Calculated properties

According to DFT (r2SCAN), HgGe6Si12N24 (P-6, No. 174) has a net magnetization of 0.00 μB per atom.
According to DFT (r2SCAN), ordered NiSn0.5Ge0.5 (Pmmn, No. 59) has a volumetric mass density of 8.37 g/cm^3, a cohesion energy of 4.33 eV/atom and an electronic density of states at the Fermi level N(EF) of 0.47 per eV per atom.
At the r²SCAN+rVV10 level, Rh(HF2)3 (R-3) shows a cell volume per atom of 10.6 Å^3/atom.
According to rVV10, a free-standing 2D crystal of graphite (carbon) (P63/mmc, No. 194) (3 ML) (remark: doubtful) has a cleavage energy Ecl of 0.43 J/m2.
According to DFT (PBE), La2O2Se (lanthanum oxyselenide) (Amm2, No. 38) has a heat of formation of -2.59 eV/atom.
According to isotropic Eliashberg theory in PBEsol, NaLaCu2Sb2 (P-6m2, No. 187) has an isotropic Migdal–Eliashberg critical temperature of 0.0 K.
At the a calculation of effective masses (r²SCAN on HSE06's structure, without spin-orbit coupling) level, Li2SnO3 (lithium stannate) (C2/c, No. 15) shows an average effective mass of holes of 1.98 m_e, a conduction-band density of states effective mass of 0.40 m_e, a minimum directional electron effective mass of 0.36 m_e, a maximum directional electron effective mass of 0.45 m_e, an energy separation to the next conduction band at the CBM of 3.99 eV and a hole density-of-states effective mass of 3.14 m_e.
At the HSE06, on the structure from r²SCAN, of the electrons alone, at long wavelengths level, Na2Zn(N3)4 (C2/m, No. 12) shows a birefringence at the HSE06 level of 0.532 and a n (HSE06) of 1.587.
At the DFT (r2SCAN) level, La3Mg3Ni2Zn (P-62m) shows a net magnetization of 0.00 μB per atom.
At the r²SCAN+rVV10 level, NbO2Cl (niobium dioxide chloride) (P21/m, No. 11) shows an interlayer sliding barrier of 3.47 meV/Å² and a sliding energy barrier (higher value if there are two interlayer gaps) of 3.47 meV/Å².
When CsCl (Pm-3m) at ambient pressure is measured, a = 4.12 Å and the density is 3.988 g/cm³ (single crystal, 298 K). At the DFT (PBEsol) level, alpha-cesium chloride (Pm-3m, No. 221) (P = 4.5 GPa) shows a cell length a of 3.862 Å, a volumetric mass density of 4.855 g/cm^3, a mean NN distance of 3.344 Å, a shortest bond length from Cl to its first coordination sphere of 3.344 Å, a longest Cl–neighbour distance in the first coordination sphere of 3.344 Å and a relative change in volume ΔV/V0 of -14.66 %.
According to DFT (r2SCAN), Ag8O7 (I-4m2) has a net magnetization of 0.07 μB per atom.
Experiment gives CaBr2 (Pnnm) a volume of 32.74 Å³/atom (diffraction). At the PET-OMAD-S (machine-learned potential) level, CaCl2-type calcium bromide shows a cell volume per atom of 31.9 Å^3/atom.
According to DFT (PBEsol), HfZrW2N4 (I-4m2, No. 119) has a cell volume per atom of 10.7 Å^3/atom.
When InSb (F-43m) is measured, the volume is 33.85 Å³/atom (diffraction). According to DFT (PBE), indium(III) antimonide-I has a cell volume per atom of 36.9 Å^3/atom.
According to DFT (PBE), the (110) surface of CuBe (Pm-3m) has an electron work function of 5.04 eV.
At the DFT (PBE) level, Cs2LiBS3 (Pc, No. 7) shows a volumetric mass density of 2.40 g/cm^3, an energy relative to competing phases of 26 meV atom⁻¹ and a cohesion energy of 3.70 eV/atom.
At the r²SCAN+rVV10 level, K3OsN3 (R-3c) shows a cell volume per atom of 21.8 Å^3/atom.
At the DFT (LDA) level, In on the Pb site in SiPb (P63mc, No. 186) (on 1 of 18 sublattice sites) shows a substitutional energy of -0.09 eV.
At the PET-OMat-S (machine-learned potential) level, ordered PdSe0.25S1.75 (R3, No. 146) shows a highest zone-center phonon frequency of the computed cell of 427.5 cm^-1.
According to r²SCAN+rVV10, Cs2SnO2Se (Cmcm, No. 63) has a cell volume per atom of 25.4 Å^3/atom.
At the DFT (PBE) level, ScYAl2N4 (P4/mmm, No. 123) shows a hole effective mass mh* harmonically averaged over directions of 0.287 m_e.
At the hybrid DFT (HSE06) level, RbYTe2 (P63/mmc) shows a calculated energy gap of 2.10 eV.
According to r²SCAN+rVV10, Lu2SnTe4 (P4122, No. 91) has a calculated energy gap of 1.27 eV.
At the r²SCAN+rVV10 level, CsCl2 (I4/mmm, No. 139) shows a volumetric mass density of 3.04 g/cm^3, an energy relative to competing phases of 28 meV atom⁻¹ and a cohesion energy of 2.77 eV/atom.
When Bi2WO6 (Pca21) is measured, the density is 9.5 g/cm³. At the r²SCAN+rVV10 level, Bi2WO6 (BWO) (I-42m, No. 121) shows a volumetric mass density of 8.28 g/cm^3, an energy relative to competing phases of 169 meV atom⁻¹ and a cohesion energy of 5.13 eV/atom.
At the DFT (r2SCAN) level, ScAuGe (P63mc, No. 186) shows a volumetric mass density of 9.33 g/cm^3, an energy relative to competing phases of -51 meV atom⁻¹, a cohesion energy of 4.56 eV/atom and an electronic density of states at the Fermi level N(EF) of 0.14 per eV per atom.
At the DFT (PBEsol) level, CuPaCl6 (R-3, No. 148) shows a calculated energy gap of 1.10 eV.
At the DFT (PBE) level, NiB2O4 (nickel metaborate) (C2/c, No. 15) shows a max. atomic moment of 1.57 μ_B, a magnetisation μ0M of 0.00 T and an energy gain of the FM state over the most stable alternative spin configuration of -22 meV per magnetic atom.
In the lab, SnO2 (P42/mnm) shows a bulk modulus of 212.3 GPa (adiabatic). According to DFT (PBEsol), fluorite-type SnO2 (Fm-3m) has a K0 of 209 GPa.
According to DFT (PBEsol), B19 AuCd (Pmma, No. 51) has an electron-phonon-coupling-weighted log-average phonon energy of 6.8 meV and an electron–phonon coupling constant times mean square phonon energy of 31 meV².
According to VASP (PBEsol), Ge with 50% Si, doped with 10^19.5 cm⁻³ Al, grown at 850 °C (remark: in holes, at the solubility limit) has a log10 doping limit (cm⁻³) of 20.23.